Calculated properties

At the r2SCAN+U level, SrVSiO5 [C2/c] shows a volume of 11.9 Å³ per atom. Experimentally, GaSe (P63/mmc) has a volume of 24.13 Å³/atom (diffraction). According to r2SCAN+rVV10, 3R-gallium selenide has a volume of 24.5 Å³ per atom. According to r2SCAN+U, Na4Mn3SiO7 [P3] has a volume of 14.6 Å³ per atom. In experiments on K2ZnSn2Se6 (P4/ncc), the volume is 29.55 Å³/atom (293 K, diffraction). According to r2SCAN0, K2ZnSn2Se6 [P4/ncc] has a volume of 30.6 Å³ per atom. At the r2SCAN+U level, RbCrMo2O8 [P-3] shows a volume of 16.8 Å³ per atom. According to DFT-HSE06, AuCuIn4 [P4/mmm] (biaxial ε∥ = +1%, (110) plane) has a volume of 22.7 Å³ per atom. At the DFT-PBEsol level, Y2ScZn6Al6 [Fmmm] (uniaxial strain ∥ [001]: -1.2%) shows a volume of 17.4 Å³ per atom. At the DFT-r2SCAN level, TiCrAs [Pnma] shows a volume of 14.9 Å³ per atom. At the DFT (LDA) level, PuGa [Cmmm] shows a volume of 18.6 Å³ per atom.